Computed values

According to r²SCAN+U, Ba1 Cr1 La1 O6 Ti1 (space group No. 216) has a gap slope with pressure of -13.6 meV/GPa, a theoretical gap slope with log volume of 2.56 eV, a theoretical least direct gap slope with log volume of 2.09 eV, a log moment slope with log volume of 0.22 and a hydrostatic bulk modulus of 188 GPa.

According to r²SCAN+rVV10, As2 Ba4 O1 (space group No. 64) has a gap slope with pressure of -46.0 meV/GPa, a theoretical gap slope with log volume of 1.96 eV, a theoretical least direct gap slope with log volume of 1.96 eV and a hydrostatic bulk modulus of 42.7 GPa.

According to DFT (r2SCAN), perovskite HoScO3 (remark: 4f levels left out) has a gap slope with pressure of 8.7 meV/GPa, a theoretical gap slope with log volume of -1.56 eV, a theoretical least direct gap slope with log volume of -1.56 eV and a hydrostatic bulk modulus of 179 GPa.

At the DFT (r2SCAN) level, PbFCl-type LaSeF (space group P4/nmm) shows a gap slope with pressure of -21.8 meV/GPa, a theoretical gap slope with log volume of 1.91 eV, a theoretical least direct gap slope with log volume of 1.91 eV and a hydrostatic bulk modulus of 87.7 GPa.

According to DFT (r2SCAN), F6 Mg1 Rb1 Rh1 (space group No. 74) has a gap slope with pressure of 62.6 meV/GPa, a theoretical gap slope with log volume of -3.07 eV, a theoretical least direct gap slope with log volume of -3.09 eV and a hydrostatic bulk modulus of 49.1 GPa.

According to DFT (r2SCAN), Mg6 S5 Se1 (space group No. 12) has a gap slope with pressure of 26.4 meV/GPa, a theoretical gap slope with log volume of -2.04 eV, a theoretical least direct gap slope with log volume of -2.50 eV and a hydrostatic bulk modulus of 77.0 GPa.

According to DFT (r2SCAN), SrMg2MnSe4 (space group Cmcm) has a gap slope with pressure of -38.7 meV/GPa, a theoretical gap slope with log volume of 1.95 eV, a log moment slope with log volume of 0.10 and a hydrostatic bulk modulus of 50.2 GPa.

At the r²SCAN+rVV10 level, Cl2 Nb1 Se2 (space group No. 2) shows a gap slope with pressure of -68.8 meV/GPa, a theoretical gap slope with log volume of 1.60 eV, a theoretical least direct gap slope with log volume of 1.75 eV and a hydrostatic bulk modulus of 23.3 GPa.

According to DFT (r2SCAN), Cd2 Mg1 S3 (space group No. 36) has a gap slope with pressure of 55.2 meV/GPa, a theoretical gap slope with log volume of -3.32 eV, a theoretical least direct gap slope with log volume of -3.32 eV and a hydrostatic bulk modulus of 60.1 GPa.

At the DFT (r2SCAN) level, Sr2CaWO6 (space group Fm-3m) shows a gap slope with pressure of 12.8 meV/GPa, a theoretical gap slope with log volume of -1.66 eV, a theoretical least direct gap slope with log volume of -1.78 eV and a hydrostatic bulk modulus of 130 GPa.

At the DFT (r2SCAN) level, 19H-SiC (space group P3m1) shows a gap slope with pressure of 0.7 meV/GPa, a theoretical gap slope with log volume of -0.17 eV, a theoretical least direct gap slope with log volume of -0.42 eV and a hydrostatic bulk modulus of 228 GPa. When SiC (3C, F-43m) is measured, the pressure slope of the gap is -3.4 meV/GPa (indirect gap, linear coefficient, optical absorption). When SiC (phase not stated) is measured, the bulk modulus is 217 GPa (ceramic, hot-pressed).

According to DFT (r2SCAN), monoclinic YO(OH) has a gap slope with pressure of 29.0 meV/GPa, a theoretical gap slope with log volume of -3.36 eV, a theoretical least direct gap slope with log volume of -3.43 eV and a hydrostatic bulk modulus of 116 GPa.

According to DFT (r2SCAN), ZrPtGe (space group F-43m) has a gap slope with pressure of 11.8 meV/GPa, a theoretical gap slope with log volume of -1.85 eV and a hydrostatic bulk modulus of 157 GPa.

According to r²SCAN+rVV10, Ag5 La1 Te4 (space group No. 71) has a gap slope with pressure of -14.6 meV/GPa, a theoretical gap slope with log volume of 0.63 eV, a theoretical least direct gap slope with log volume of 0.63 eV and a hydrostatic bulk modulus of 42.9 GPa.

At the DFT (r2SCAN) level, quadruple perovskite CaCu3Ti4O12 shows a gap slope with pressure of -0.7 meV/GPa, a theoretical gap slope with log volume of 0.16 eV, a theoretical least direct gap slope with log volume of 0.30 eV, a log moment slope with log volume of 0.22 and a hydrostatic bulk modulus of 228 GPa. As measured, CaCu3Ti4O12 (Im-3) has a bulk modulus of 212 GPa (powder, energy-dispersive X-ray diffraction to 46 GPa at room temperature).

At the DFT (r2SCAN) level, Ag1 Ba1 F6 (space group No. 2) shows a gap slope with pressure of -11.0 meV/GPa, a theoretical gap slope with log volume of 0.45 eV, a theoretical least direct gap slope with log volume of 0.44 eV, a log moment slope with log volume of -0.08 and a hydrostatic bulk modulus of 41.0 GPa.

At the DFT (r2SCAN) level, Ba2 Cu1 F6 (space group No. 12) shows a gap slope with pressure of -10.0 meV/GPa, a theoretical gap slope with log volume of 0.78 eV, a theoretical least direct gap slope with log volume of 0.77 eV, a log moment slope with log volume of 0.00 and a hydrostatic bulk modulus of 77.7 GPa.

According to DFT (r2SCAN), Au1 Ba2 O4 Sc1 (space group No. 123) has a gap slope with pressure of -9.0 meV/GPa, a theoretical gap slope with log volume of 0.87 eV, a theoretical least direct gap slope with log volume of -0.13 eV and a hydrostatic bulk modulus of 96.7 GPa.

According to r²SCAN+rVV10, Ag2 Ge1 S1 Te2 (space group No. 36) has a gap slope with pressure of 42.9 meV/GPa, a theoretical gap slope with log volume of -2.08 eV, a theoretical least direct gap slope with log volume of -2.40 eV and a hydrostatic bulk modulus of 48.7 GPa.

According to r²SCAN+rVV10, Ba2ZnAs2 (space group Ibam) has a gap slope with pressure of -51.8 meV/GPa, a theoretical gap slope with log volume of 2.24 eV, a theoretical least direct gap slope with log volume of 1.91 eV and a hydrostatic bulk modulus of 43.3 GPa.

At the DFT (r2SCAN) level, Ca4P6O19 (space group P-1) shows a gap slope with pressure of 63.7 meV/GPa, a theoretical gap slope with log volume of -4.36 eV, a theoretical least direct gap slope with log volume of -4.33 eV and a hydrostatic bulk modulus of 68.5 GPa.

According to r²SCAN+rVV10, Sr2ZnSbAs (space group Cmc21) has a gap slope with pressure of -20.9 meV/GPa, a theoretical gap slope with log volume of 0.81 eV, a theoretical least direct gap slope with log volume of 0.62 eV and a hydrostatic bulk modulus of 38.9 GPa.

According to r²SCAN+U, CaFeP4O12 (space group C2/c) has a gap slope with pressure of 5.5 meV/GPa, a theoretical gap slope with log volume of -0.28 eV, a theoretical least direct gap slope with log volume of -0.28 eV, a log moment slope with log volume of 0.00 and a hydrostatic bulk modulus of 51.4 GPa.